Calculated properties

At the r²SCANh level, Nb5Ga3 intermetallic [I4/mcm] shows an average volume per atom of 16.8 A^3/atom. In experiments on Nb5Ga3 (I4/mcm), the volume is 16.78 Å³/atom (diffraction). At the rev-vdW-DF2 level, LiCuSc2Se4 [I-42m] (+3.6% shear strain between [100] and [001]) shows an energy relative to the unstrained structure of 1.225 meV atom⁻¹ and a shear stress component of 0.432 GPa. At the HSE06 hybrid DFT level, Y3RuNi2 [P4/mmm] shows a calculated bandgap energy of 0.00 eV. At the r²SCAN+rVV10 level, K2AgSbS4 [Pnn2] shows an elastic stiffness constant C11 of 45.1 GPa, an elastic stiffness constant C12 of 21.5 GPa, an elastic stiffness constant C13 of 16.2 GPa, an elastic stiffness constant C22 of 43.5 GPa, an elastic stiffness constant C23 of 14.8 GPa and an elastic stiffness constant C33 of 39.6 GPa.